- MoK2Cl6 [C2/m]: r2SCAN+U+rVV10 atomic volume 26.0 Å^3/atom [experimental value: MoK2Cl6 (Fm-3m): volume = 26.55 Å³/atom (diffraction)]
- CsKSe [P42/mmc]: GGA-PBEsol atomic volume 43.1 Å^3/atom
- GaZnNiRh [F-43m], +3.6% (110) biaxial strain: r²SCAN atomic volume 13.1 Å^3/atom
- Pt6CoFe [R-3m], superlattice, 2/2 stacking: rVV10 atomic volume 15.2 Å^3/atom